{"compound": "Ni3In2Ge", "space_group": "P6/mmm", "method": "HSE06 hybrid DFT", "computed Eg [eV]": 0.00}
{"compound": "α-MoO3", "system": "r2SCAN+rVV10 optimized structure", "method": "LC-ωPBE", "computed minimum direct band gap [eV]": 9.58, "experiment": "MoO3 (orthorhombic alpha-MoO3, Pnma): smallest direct gap 3.2 eV (nanostructure, diffuse reflectance spectroscopy)"}
{"compound": "GeMgO4Zn", "space_group": "Imma, No. 74", "method": "r2SCAN meta-GGA", "formation energy from the elements [eV per atom]": -2.14}
{"compound": "LaPdMnGe2", "space_group": "I-4m2", "system": "+2% biaxial strain in the (110) plane", "method": "r2SCAN meta-GGA", "min. optical phonon freq. at Γ (imag. as negative) [cm-1]": 68.13}
{"compound": "NiScZr2", "space_group": "Cmcm, No. 63", "method": "r2SCAN meta-GGA", "L* (CIELAB colour)": 82, "a* value": -1, "b* (CIELAB color)": 3, "CIELAB chroma C*": 4}
{"compound": "AuHf3N", "space_group": "Pm-3m, No. 221", "method": "PET-OMat-S (machine-learned potential)", "bulk modulus [GPa]": 171}
{"compound": "In2Pb2Po2S3", "space_group": "P-3m1, No. 164", "method": "HSE06 hybrid DFT", "computed Eg [eV]": 0.26}
{"compound": "ordered Cd0.75Zn0.25Se", "space_group": "I-42m, No. 121", "system": "wavelength: 193", "method": "HSE06 hybrid DFT", "n(193 nm, HSE06)": 2.59, "birefringence at 193 nm from the HSE06 band structure": 0.009}